Simulation summary

## Cu₃MoS₄ (space group P4̄3m, cubic)
r2SCAN meta-GGA results
magnetic moment: 0.12 μB per atom

## a-LaO₀.₉₁N₀.₃₉–4H-SiC interface
r²SCAN with hybrid band edges results
remark: a learned potential made the glass; this method failed a lab check: barrier for electrons
electron barrier height: -0.425 eV

## AgCuSb (space group F-43m)
optB88-vdW results
V/N: 21.7 A^3/atom

## NaEuTl₂ (space group Fm3̄m, cubic)
r2SCAN meta-GGA results
Drude plasma frequency: 4.19 eV
root-mean-square Fermi velocity: 5.95 ×10⁵ m/s
ρ0 × λ: 17.8 ×10⁻¹⁶ Ω m²

## Y₂ScZrBi₄ (space group P2/m, monoclinic)
r²SCAN+rVV10 results
formation energy: -0.86 eV per atom

## TiVF₆ (space group Fm3̄m, cubic), (100) face, top layer F, then TiVF₄
r²SCAN+U results
specific surface energy: 0.50 J/m2

## film of Ni₃Fe on a-HfSiO₄
r2SCAN meta-GGA results
remark: a learned potential made the glass; this method failed a lab check: effective work function on HfO₂
effective work function: 4.51 eV

## AgPS (space group Pnma), holes
r²SCAN+SOC results
remark: The undoped crystal's own electrons and holes change the coefficient by 10 μV/K or more up to 10¹⁹ per cm³ at 600 K and up to 10²⁰ at 900 K, and the second set's often at heavier doping and lower temperature too. Those values, of which some even have their sign reversed, hang on the gap, and on giving electrons and holes the same relaxation time. r2SCAN usually makes a gap too narrow. HSE06 gives these bands a gap of 0.89 eV
absolute Seebeck coefficient S(T = 900 K) at doping level N = 1e+18 cm⁻³: -72 uV/K
absolute Seebeck coefficient S(T = 900 K) at doping level N = 1e+19 cm⁻³: 15 uV/K
absolute Seebeck coefficient S(T = 900 K) at doping level N = 1e+20 cm⁻³: 180 uV/K
absolute Seebeck coefficient S(T = 900 K) at doping level N = 1e+21 cm⁻³: 74 uV/K

## CaCu₂O₃ (space group Pmmn, orthorhombic)
r2SCAN meta-GGA results
cell parameter a: 4.055 Å
c: 3.522 Å
ρ_calc: 4.898 g/cm³
mean nearest-neighbor separation: 1.930 Å
average distance d_avg from Ca to the 6 nearest atoms: 2.379 Å
observed: a = 9.946, b = 4.079, c = 3.46 Å (on the paper's own axes)

## Fe10Si (space group C2/m)
r2SCAN meta-GGA results
elastic stiffness constant C44: 79.6 GPa
elastic stiffness constant C55: 58.2 GPa
elastic stiffness constant C66: 80.7 GPa
elastic stiffness constant C15: -19.7 GPa
elastic stiffness constant C25: 37.3 GPa
elastic stiffness constant C35: -6.0 GPa

## Co₂GaGe (space group Fm3̄m, cubic)
r2SCAN meta-GGA results
first-neighbor distance r(Co–Ga): 2.48 Å
first-neighbor distance r(Co–Ge): 2.48 Å

## LuBiO₃ (space group Pnma, orthorhombic), nickel substituting for lutetium, optimal growth conditions for forming the defect
r²SCAN with HSE06 band edges results
formation energy E_f of the defect with charge -3 for a Fermi level at the top of the valence band: 7.88 eV

## TaVGeC (space group P3̄m1, trigonal)
r2SCAN meta-GGA results
elastic shear modulus: 104 GPa
elastic modulus (E): 267 GPa

## eta-Hf₃N₂, (011̄5) face
r2SCAN meta-GGA results
remark: on (01−15), next to Hf
DFT-r2SCAN reaction barrier for H₂ dissociation from the adsorbed molecular precursor: 0.04 eV
r2SCAN dissociative adsorption energy of H₂ (adjacent fragments): -1.79 eV
H₂ dissociation TS energy (r2SCAN): -0.15 eV

## Y₅CoRh₄ (space group P4/mmm, tetragonal)
r2SCAN meta-GGA results
density of electronic states at εF: 0.37 per eV per atom

## RhPd₂Bi (space group P4/mmm, tetragonal)
r2SCAN meta-GGA results
V/N: 16.8 A^3/atom